Simulation summary

low-barium disilicate, (100) slab, terminated by Ba over 2 O by r²SCAN → surface energy σ 0.53 J m-2
TiC (100)/NdGaO₃ (001) by r2SCAN+rVV10 (remark: this method failed a lab check: work of separation) → separation work 1.54 J m-2
B₂Cu₅O₁₀Sn (P2₁/c) by r²SCAN → net magnetization 0.062 T
Ir4InB4 (P42/n) by r²SCAN → ρλ along the worst axis 49.5 ×10⁻¹⁶ Ω m²
SrZrSi3O9 (P-6c2), at 300 K by r²SCAN → lattice heat conductivity 3.1 W/mK, lattice thermal conductivity κ_l in the absence of isotopic disorder 3.1 W/mK, phonon thermal conductivity for a grain size of 100 nm 2.4 W/mK, phonon thermal diffusivity D_ph 1.6 mm²/s, C_V/V 2.00 MJ/(m³ K), heat-capacity-weighted relative anharmonic linewidth (% of phonon frequency) 1.8
C₂NSi₃W₆ (P2), (001) plane strained biaxially by -0.5% by LDA → theoretical electronic band gap 0.00 eV
O₆Sc₁₀Se₉ (P1̄), temperature: 300 by Boltzmann equation in PET-MAD, on a structure that the potential relaxed and DFT didn't → isotropic average of the lattice thermal conductivity κ_l at 300 K from MLP-based BTE calculations 2.56 W/mK, lattice thermal conductivity (LTC) along the highest-LTC direction, MLFF-based BTE, 300 K 2.81 W/mK, phonon thermal conductivity κ_ph in the direction where it is lowest, from the Boltzmann equation with an ML potential at 300 K 2.39 W/mK, ratio of maximum to minimum directional lattice thermal conductivity at 300 K from the Boltzmann transport equation with a machine learning interatomic potential 1.17, mean phonon thermal conductivity κ_ph at 300 K for isotopically pure material (Boltzmann transport, machine-learned force field) 2.59 W/mK, avg. phonon linewidth/frequency (300 K, BTE, ML potential) 2.20 %
AsNaO₅V (P2₁/c) by r2SCAN+U → hole effective mass at 4 degrees from the direction perpendicular to the bc plane 3.9 m_e, hole effective mass along [010] 18 m_e
ZrSiS (001)/Sr₃BiN (110) by r2SCAN+rVV10 (remark: this method failed a lab check: work of separation) → separation work 0.74 J m-2
Al₈La₃Mg₃ (Immm) by r²SCAN → La-5d N(E_F) per eV per La atom 0.82, La-4f N(E_F) per eV per La atom 0.077, Al-3p N(E_F) per eV per Al atom 0.26
Mn2AlB2 MAB phase (Cmmm) by GGA-PBEsol → magnetic moment per atom 0.13 μ_B/atom
Cd₂Hg₃Se₅ (I4̄m2) by Stillinger-Weber (force field) → volume 28.0 Å³ per atom
AuCrGa₂Rh₄ (P4/mmm) by r2SCAN with spin–orbit coupling → MCA constant -0.82 MJ/m³, E_MCA -0.58 meV per magnetic atom
AuO₂Pb (P1̄) by r2SCAN with spin–orbit coupling → spin splitting of the valence band 0.00 meV, VB spin-splitting coefficient α 0.00 eV Å, spin splitting Δ_CB 0.00 meV, spin-splitting coefficient α_CB 0.00 eV Å
C₁₁H₁₀Cl₂N₂O₉ (P2₁2₁2) by r2SCAN+rVV10 → electric field gradient V_zz at N 1.85 ×10²¹ V/m², EFG asymmetry (N) 0.37, modulus of the nitrogen nuclear quadrupole coupling e²Qq/h 0.916 MHz, highest ν_NQR(N) 0.772 MHz, electric field gradient V_zz at Cl -0.34 ×10²¹ V/m², EFG asymmetry (Cl) 0.77
FeGeO3 (C2/c) by r2SCAN+U → theoretical min. direct gap 1.38 eV
In0.1875Ga0.8125As/Al0.3125Ga0.6875As0.0625P0.9375 on GaAs(001) by HSE06 with spin–orbit coupling → electron barrier from In₀.₁₈₇₅Ga₀.₈₁₂₅As into Al₀.₃₁₂₅Ga₀.₆₈₇₅As₀.₀₆₂₅P₀.₉₃₇₅ 0.173 eV, hole barrier from In₀.₁₈₇₅Ga₀.₈₁₂₅As into Al₀.₃₁₂₅Ga₀.₆₈₇₅As₀.₀₆₂₅P₀.₉₃₇₅ 0.515 eV, theoretical energy gap of In₀.₁₈₇₅Ga₀.₈₁₂₅As 1.03 eV, theoretical energy gap of Al₀.₃₁₂₅Ga₀.₆₈₇₅As₀.₀₆₂₅P₀.₉₃₇₅ 1.72 eV
AsGaInN (Pmc2₁), (110) slab, slab thickness = 9.9 Å by LDA (remark: doubtful: it includes the strain energy of another functional's geometry) → surface energy σ 0.76 J m-2
GaS (0001)/K₂S (111) by r2SCAN+rVV10 → separation work 0.19 J m-2, minimum atom–atom distance between film and substrate 3.30 Å, dipole-induced potential shift at the interface 0.74 eV
AlBGa₄N₆ (R3), under uniaxial strain of +2% in the [0001] direction, other dimensions fixed by r²SCAN → static ε_r 10.3
AsGa₄P₂Sb (P4̄m2), neutral As antisite on the P site (As_P), 32-atom supercell, referenced to the pure elements by r²SCAN → defect formation energy 0.05 eV
α-germanium(II) selenide (Pnma), structure from r2SCAN with the rVV10 vdW correction by QSGW with the vertex → theoretical min. direct gap 1.64 eV; vs measured: smallest direct gap = 1.21 eV (orthorhombic layered, 300 K, photoreflectance)
LaO₇TaY₂ (Cmcm), p-type carriers by HSE06 with spin–orbit coupling → thermopower S with 1e+18 carriers/cm³ at 900 K 738 μV/K, thermopower S with 1e+19 carriers/cm³ at 900 K 540 μV/K, thermopower S with 1e+20 carriers/cm³ at 900 K 343 μV/K, thermopower S with 1e+21 carriers/cm³ at 900 K 164 μV/K
BBeMo₂ (Amm2) by r2SCAN with the coupling to phonons → γ (r2SCAN) 6.01 mJ/(mol K²)